When AlAuGa2La [Imm2, no. 44] is calculated with SCAN+rVV10, the calculated energy band gap is 0.00 eV.

When Na2O6PoTi [R3, no. 146] is calculated with HSE06, the calculated energy band gap is 2.86 eV.

When the random-alloy phase of Cu2Cd0.25Zn0.75GeS4 [Pmn21, no. 31] is calculated with HSE06, the calculated energy band gap is 1.75 eV.

We ran r2SCAN0 on As2Na4Zn [R-3m, no. 166] and found that its calculated energy band gap is 2.09 eV.

When C11b Ni2Ta is calculated with r²SCAN, the calculated energy band gap is 0.00 eV.

When NaSr2IO6 [P21/c] is calculated with HSE06, the calculated energy band gap is 4.89 eV.

We ran BLYP on alpha-ThSi2-type lanthanum disilicide and found that its calculated energy band gap is 0.00 eV. Experimentally, LaSi2 (I41/amd) has a band gap of 0 eV (a metal, no gap).

When As2Ba2Cd [Pmmn, no. 59] is calculated with HSE06, the calculated energy band gap is 0.99 eV.